Simulation summary

crystal  space group  system  theory  remark  result  expt.
Y2GaP  Cmcm  -  r²SCAN  -  bulk modulus 79 GPa  -
K2CdPuS4  P2/m  -  r²SCAN+rVV10  -  field gradient Vzz (Cd) 3.53 ×10²¹ V/m²; field gradient's asymmetry (Cd) 0.59  -
Mn3Fe3Ga2  P-6m2  -  r²SCAN  -  bulk modulus 95 GPa  -
Zr2La2O7  P21  -  r²SCAN  without LO-TO splitting  highest zone-center phonon frequency 756 cm-1  -
WAg2S4  P-42m  -  r²SCAN and r²SCAN+rVV10  signs depend on the cell's orientation  electrons' part of the Pockels coefficient (r41) -0.82 pm/V; electrons' part of the Pockels coefficient (r63) -0.66 pm/V  -
Ir7Ti  Fm-3m  -  HSE  -  calculated band gap 0.00 eV  -
Hg3SSe2  P31m  -  r²SCAN  -  lowest optical phonon at the zone centre (negative if imaginary) 19.10 cm⁻¹  -
AuCaSrSb  F-43m  +0.75% uniaxial deformation along [100]  HSE  -  calculated band gap 0.65 eV  -
RhRuMgSi  F-43m  -  r²SCAN  -  electrons per atom (filled shells, Ru 4d) 7.8; band centre from the Fermi level (filled shells, Ru 4d) -2.14 eV; electrons per atom (filled shells, Rh 4d) 8.6; band centre from the Fermi level (filled shells, Rh 4d) -2.78 eV; electrons per atom (filled shells, Si 3p) 2.9; band centre from the Fermi level (filled shells, Si 3p) -4.31 eV  -
Ni2BaAs2  C2/c  -  HSE  -  calculated band gap 0.00 eV  Ni2BaAs2 (I4/mmm): band gap = 0 eV (metallic, no gap)
AgFrF5  Immm  -  r²SCAN shifted to the HSE06 gap  -  refractive index at 589 nm (along a) 0.18; refractive index at 589 nm (along b) 1.94; refractive index at 589 nm (along c) 1.93  -
Pd7SbAs2  I4/mmm  -  r²SCAN  -  electrons per atom (filled shells, Pd 4d) 9.3; band centre from the Fermi level (filled shells, Pd 4d) -3.27 eV; electrons per atom (filled shells, Sb 5s) 1.6; band centre from the Fermi level (filled shells, Sb 5s) -10.03 eV; electrons per atom (filled shells, Sb 5p) 3.2; band centre from the Fermi level (filled shells, Sb 5p) -4.51 eV  -
Rb2GeSi3O9  P63/m  -  r²SCAN  -  volume 13.1 Å³/atom  -
wurtz-stannite MgCu2SiS4  -  H_i, under the most favorable growth conditions for the defect  r²SCAN with HSE06 band edges  -  formation energy with Fermi level at valence band top (charge +1) 0.84 eV; formation energy with Fermi level at valence band top (charge -1) 3.35 eV  -
(131)-oriented AgCa5O6 surface  C2/m  top layer AgCa5O6, then AgCa5O6, from the bulk band edges  HSE  -  surface ionization energy 4.57 eV  -
ZnCdSSe  P-4m2  -  GGA-PBEsol  doubtful  mean electronic relative permittivity 7.037; long-wavelength refractive index (mean over directions) 2.653  -
Li3AuSe2  R-3c  -  r²SCAN  -  lowest optical phonon at the zone centre (negative if imaginary) 48.03 cm⁻¹; mean electronic relative permittivity 5.811; long-wavelength refractive index (mean over directions) 2.410; birefringence (extraordinary less ordinary index) 0.576  -
C4N6  Cmce  -  r²SCAN  -  net magnetic moment 0.00 μB/atom  -
K4Na2PAs  P-6m2  -  PET-MAD-S 1.6 (machine-learned potential)  -  lowest optical phonon at the zone centre (negative if imaginary) 63.13 cm⁻¹  -
TiHfBa2N4  P4mm  -  r²SCAN  -  highest phonon frequency 825 cm-1; highest longitudinal phonon frequency at gamma 825 cm-1; mean phonon frequency 305 cm-1; Debye temperature of the mean phonon frequency 585 K; widest phonon gap 25 cm-1; zero point energy 56.7 meV/atom  -
Sc8PSe4S3  R-3m  -  r²SCAN  -  interband ε2 (0.5 eV) 43; interband ε2 (0.75 eV) 12; interband ε2 (1 eV) 7.0; interband ε2 (1.25 eV) 17; interband ε2 (1.5 eV) 13; interband ε2 (2 eV) 5.0  -
vertical HfSe3/CdI2 heterostructure of monolayers  -  -  r²SCAN+rVV10  -  binding energy 12.39 meV/Å²; spacing 3.693 Å; interface dipole 0.01 eV  -
IrTe2  C2/m  -  vdW-DF-cx  -  volume 23.9 Å³/atom  IrTe2 (C2): volume = 23.77 Å³/atom (100 K, diffraction)
CuSc5  C2/m  -  r²SCAN  -  states at the Fermi level 0.98 per eV per atom  -
monoclinic Y2O3  C2/m  -  r²SCAN  -  bulk over shear modulus 2.22; longitudinal sound speed 6.73 km/s; transverse sound speed 3.57 km/s; mean sound speed 3.99 km/s; Debye temperature 496 K; minimum lattice thermal conductivity 1.3 W/(m K)  Y2O3 (Ia-3): longitudinal speed of sound = 6.88 km/s (at room temperature, by a pulse-echo method, on a polycrystal), transverse speed of sound = 3.67 km/s (polycrystal, 99.99% dense, ultrasonic pulse-echo); Y2O3 (cubic, Ia-3): Debye temperature = 465 K (single crystal)
CdTeI  C2/m  -  r²SCAN+rVV10  -  shear modulus 7 GPa; Young's modulus 19 GPa  -
Te4O9  R-3  interstitial H, in equilibrium with the phases into which the crystal would decompose  r²SCAN+rVV10 with HSE06 band edges  further charges may be stable  formation energy with Fermi level at valence band top (charge +1) -1.41 eV; formation energy with Fermi level at valence band top (charge -1) 3.72 eV  -
D023-Ga3Zr  I4/mmm  -  r²SCAN  -  field gradient Vzz (Zr) 0.08 ×10²¹ V/m²; field gradient's asymmetry (Zr) 0.00; quadrupole coupling size (Zr) 0.319 MHz; highest NQR line (Zr) 0.096 MHz  -
Mo3Te4  R-3  -  r²SCAN  -  density 7.17 g/cm³; energy above competing phases -42 meV/atom; cohesive energy 4.01 eV/atom; states at Fermi level 0.32 per eV per atom  -
(110)-oriented GaIn2Sc3 surface  P4/mmm  top layer GaIn2Sc3, then GaIn2Sc3  r²SCAN  -  surface energy 1.10 J/m2  -
LaYO3  R32  -  HSE  -  calculated smallest direct gap 5.725 eV  -
CuLa3GeSe7  P63  N_Se, Wyckoff position 6c at (0.1, 0.58, 0.26), growth conditions giving the defect its lowest formation energy  r²SCAN+rVV10 with HSE06 band edges  -  formation energy with Fermi level at valence band top (charge +1) 2.76 eV; formation energy with Fermi level at valence band top (charge 0) 2.95 eV; formation energy with Fermi level at valence band top (charge -1) 3.37 eV  -